Calculated properties

r2SCAN+U run on Y2MnCrO6 (P21/c) finished: Curie Weiss temperature = -4.0 K
DFT-r2SCAN run on HfZrTiNi4As4 (Pm) finished: states at the Fermi level per eV per atom of its element (Hf 5d) = 0.20, states at the Fermi level per eV per atom of its element (Zr 4d) = 0.23, states at the Fermi level per eV per atom of its element (Ti 3d) = 0.39, states at the Fermi level per eV per atom of its element (Ni 3d) = 0.16, states at the Fermi level per eV per atom of its element (As 4s) = 0.005, states at the Fermi level per eV per atom of its element (As 4p) = 0.063
DFT-r2SCAN run on alpha-quartz-type BPO4 finished: bulk over shear modulus = 1.08, longitudinal sound speed = 8.37 km/s, transverse sound speed = 5.39 km/s, mean sound speed = 5.92 km/s, Debye temperature = 829 K, minimum lattice thermal conductivity = 2.4 W/(m K)
DFT-r2SCAN run on ZnPd3Y4 (Pmm2, #25) finished: mean Bader charge (Y) = 1.61 e, mean Bader charge (Pd) = -1.73 e, mean Bader charge (Zn) = -1.25 e
HSEsol run on wurtzite AlN (P6_3mc, #186) finished: mean electron effective mass = 0.30 electron masses
r2SCAN+U shifted to the HSE06 gap run on Li2Cr3NbO8 (P63mc) finished: onset of direct absorption at 1 per μm = 3.56 eV, calculated onset above band gap = 0.06 eV, onset of direct absorption at 10 per μm = 4.04 eV, direct absorption at 589 nm = 0.00 per μm, efficiency of an ideal solar cell 0.5 μm thick by direct absorption = 0.9 %
DFT-r2SCAN run on Pd3PtPb4 (Pm) finished: density of states within about 0.2 eV of the Fermi level = 0.336 states/eV per atom
a photovoltaic cell's simulation (drift-diffusion, with HSE06's gap and AMSET on r2SCAN's bands) run on ordered InTe0.5Se0.5 (P-6m2, #187) finished: cell efficiency under the laser at 638 nm = 6.88 %, fill factor under the laser at 638 nm = 59 %, short-circuit current per watt under the laser at 638 nm = 466 mA/W, open-circuit voltage under the laser at 638 nm = 0.25 V
r2SCAN+U run on MnEuCsO3 (Cmcm, #63) finished: mean Bader charge (Cs) = 0.83 e, mean Bader charge (Eu) = 1.93 e, mean Bader charge (Mn) = 1.39 e, mean Bader charge (O) = -1.38 e
DFT-PBEsol run on hexagonal CrSi2, at 15 GPa (remark: without LO-TO splitting) finished: highest zone-center phonon frequency = 529 cm⁻¹ [experiment: CrSi2 (P6422) at ambient pressure: highest zone-centre phonon 456 cm⁻¹ (single crystal, 295 K, circularly polarised Raman)]
DFT-r2SCAN run on Cr3GaCN (P-3m1) finished: volume = 10.8 Å³ per atom
DFT-HSE06 run on C16H12Cl2O2 (P-1) finished: calculated least direct gap = 3.96 eV, calculated band gap with spin-orbit coupling = 3.89 eV